Computed values

Q: What does r²SCAN give for PdAg3 (space group Pm-3m)?
A: The volume per atom is 16.6 Å³/atom.

Task: estimate the r²SCAN result for ThW2Si2C (space group P4/mmm).
Answer: volume per atom 16.0 Å³/atom

Q: What does revPBE give for Pt2Si (space group I4/mmm) (biaxially strained by +1.5% in the (001) plane)?
A: The volume per atom is 16.2 Å³/atom.
When unstrained Pt2Si (I4/mmm) is measured, the volume is 15.49 Å³/atom (diffraction).

Task: estimate the r2SCAN+U result for Co5F12 (space group P-1).
Answer: volume per atom 12.7 Å³/atom